Calculated properties

cubic Al₂BeS₄ (space group Fd3̄m, no. 227)
functional: hybrid DFT (HSE06)
calculated band gap: 3.16 eV

rhombohedral ReScC₂ (space group R3m, no. 160)
functional: DFT (r2SCAN)
volume: 10.9 Å³ per atom

hexagonal niobium diboride
functional: DFT (PBEsol)
bulk modulus: 302 GPa

Tl2ZnSnSe4 (space group P42/mcm)
functional: r²SCAN+rVV10
formation energy: -0.53 eV per atom

orthorhombic CuAgF₃ (space group Pnma, no. 62)
functional: DFT (r2SCAN)
net magnetic moment: 0.00 μB per atom

fluorite-type platinum dialuminide, +2.4% biaxial strain in the (110) plane
functional: SevenNet-l3i5 (machine-learned potential)
volume: 17.6 Å³ per atom
experiment: unstrained PtAl2 (Fm-3m): volume = 17.20 Å³/atom (diffraction)

rhombohedral IrSn₃PO₄ (space group R3, no. 146)
functional: r²SCAN+rVV10
density: 7.81 g/cm³
energy above competing phases: -64 meV/atom
cohesive energy: 5.27 eV/atom

monoclinic CNOF₅ (space group Cm, no. 8)
functional: the Bethe-Salpeter equation for an X-ray absorption spectrum (on r²SCAN's bands)
cross-section at the first peak of the N K edge by the Bethe-Salpeter equation: 8.187 Mb

hexagonal CuKSe (space group P6₃/mmc, no. 194)
functional: hybrid DFT (HSE06)
calculated band gap: 1.31 eV

hexagonal cadmium bromide (space group P6₃mc, no. 186)
functional: r²SCAN+D4
net magnetic moment: 0.00 μB per atom

trigonal ordered Mg₀.₅Zn₀.₅O (space group P3m1, no. 156)
functional: revPBE
lowest optical phonon at the zone centre (negative if imaginary): 132.8 cm⁻¹

orthorhombic NbCuK₂Se₄ (space group Fddd, no. 70)
functional: r²SCANh
net magnetic moment: 0.00 μB per atom

orthorhombic barium thioaluminate (space group Cccm, no. 66)
functional: DFT (r2SCAN)
net magnetic moment: 0.00 μB per atom

Sb2SeTe2 (space group R3m), +2% uniaxial strain along [11-20]
functional: PET-OMat-S+D3(BJ) (machine-learned potential)
energy relative to the unstrained cell: 1.490 meV/atom
uniaxial stress, positive in tension: 0.781 GPa

ZrN (space group Pm-3m)
functional: DFT (r2SCAN)
calculated band gap: 0.00 eV
experiment: ZrN (Fm-3m): band gap = 0 eV (a metal, no gap)

tetragonal polonium tetrachloride (space group I4₁/amd, no. 141)
functional: DFT (r2SCAN)
density: 4.47 g/cm³
energy above competing phases: 83 meV/atom
cohesive energy: 2.24 eV/atom

orthorhombic Cu₂BaO₂ (space group Pna2₁, no. 33)
functional: DFT (r2SCAN)
net magnetic moment: 0.00 μB per atom

V2F7 (space group Imma)
functional: r²SCAN+rVV10
calculated least direct gap: 0.70 eV

tetragonal AgLi₄H₃ (space group I4mm, no. 107)
functional: r²SCAN, for the best-conducting or the mean polarisation
photon energy at which transitions between bands give an ε2 of 1 for the best-conducting or the mean polarisation: 0.31 eV
energy of the lowest plasmon for the best-conducting or the mean polarisation: 2.07 eV

orthorhombic Cd₃Te₃O₈Cl₂ (space group P2₁2₁2, no. 18)
functional: DFT (r2SCAN)
electronic permittivity: 4.46

cubic diamond (carbon), +1.6% biaxial strain in the (001) plane
functional: DFT (PBE)
hole mass (harmonic mean over directions): 0.336 m_e
energy relative to the unstrained cell: 10.11 meV/atom
mean in-plane stress, positive in tension: 17.25 GPa
experiment: C (diamond, Fd-3m): hole mass = 1.1 m_e (single crystal, 1e+16 carriers per cm³, 300 K, type IIb, p-type, optical)

Heusler Pd₂LiGe (space group Fm3̄m, no. 225)
functional: DFT (PBE)
volume: 14.1 Å³ per atom

cubic AgAc (space group Pm3̄m, no. 221)
functional: DFT (r2SCAN)
formation energy: -0.27 eV per atom

rock-salt LaP (space group Fm-3m)
functional: DFT (r2SCAN)
volume: 28.0 Å³ per atom
experiment: volume = 27.34 Å³/atom (diffraction)